We ran PBE+D3(BJ) on cubic AlAs (uniaxial strain ∥ [001]: -0.5%) and found that its theoretical minimum direct band gap is 2.003 eV. Experimentally, unstrained AlAs (F-43m) has a smallest direct gap of 3.02 eV (300 K). When cubic KTaO₃ ((001) plane strained biaxially by +2%, remaining dimensions unchanged) is calculated with r2SCAN meta-GGA, the theoretical minimum direct band gap is 3.111 eV. Experiment gives unstrained KTaO3 (Pm-3m) a smallest direct gap of 4.35 eV (single crystal, spectroscopic ellipsometry).